Simulation summary

* Ga3 Pt2 in P-3m1: DFT-r2SCAN energy of formation -0.64 eV/atom
* Mg1 O3 Zn2 in Cmc2_1, biaxially strained by +3% in the (001) plane: PET-MAD-S 1.6 (machine-learned potential) energy relative to the unstrained cell 12.90 meV/atom, mean in-plane stress, positive in tension 5.431 GPa
* Ga1 In1 S1 Se1 in R3m, freestanding sheet, thickness of 3 layers: PBEsol+D3(BJ) cleavage energy 0.48 J/m2
* Li2O in Fm-3m: PET-OMAD-S (machine-learned potential) (remark: without LO-TO splitting) top optical phonon 536 cm-1; vs measured: highest zone-centre phonon = 520 cm⁻¹ (antifluorite, powder, Raman spectroscopy)
* NaMgAlH6 in R3: DFT-r2SCAN energy above competing phases 35 meV/atom
* KAgO2 in Pmmm: DFT-r2SCAN density 4.75 g/cm³, energy above competing phases -49 meV/atom, cohesive energy 3.13 eV/atom
* Tl3PO4 in Imm2: DFT-r2SCAN density 8.00 g/cm³, cohesive energy 4.26 eV/atom
* Be2GeSiN4 in I-4: r2SCANh theoretical band gap 4.77 eV
* LuAlN2 in P4/mmm: DFT-PBE shear modulus (Hill average) 155.3 GPa, Young's modulus (Hill average) 367.3 GPa, elastic constant C11 412.5 GPa, elastic constant C12 58.23 GPa, elastic constant C13 105.6 GPa
* Ni1 Pd2 Pt1 Si4 in Pm: DFT-PBEsol lowest optical phonon at the zone centre (negative if imaginary) 88.83 cm⁻¹
* zinc-blende ZnS in F-43m, at 6 GPa: DFT-PBEsol lattice constant a 5.237 Å, density 4.506 g/cm³, mean distance to the nearest neighbour 2.268 Å, shortest distance from Zn to its first shell of neighbours 2.268 Å, longest distance from Zn to its first shell of neighbours 2.268 Å, change in volume -6.252 %; vs measured: ZnS (zincblende, F-43m) at ambient pressure: a = 5.409 Å (pure end member of linear composition fit), density = 4.102 g/cm³ (298 K, given as specific gravity)
* orthorhombic samarium aluminate, spin-unpolarized: DFT-PBE volume 10.8 Å³/atom; vs measured: SmAlO3 (Pnma): volume = 10.46 Å³/atom (diffraction)
* Hg2 I6 Pb1 in P1: r2SCAN+rVV10 density 6.17 g/cm³, energy above competing phases 20 meV/atom, cohesive energy 1.92 eV/atom
* NaLaO2 in R-3m: DFT-r2SCAN density 5.00 g/cm³, cohesive energy 5.51 eV/atom
* Ag1 Al1 in P-6m2, (11-20) facet, 4.4 Å thick film: revPBE+D3(BJ) work function 4.30 eV
* La3 Sn4 in Cmcm: DFT-r2SCAN density 6.75 g/cm³, energy above competing phases -1 meV/atom, cohesive energy 4.41 eV/atom, states at Fermi level 0.40 per eV per atom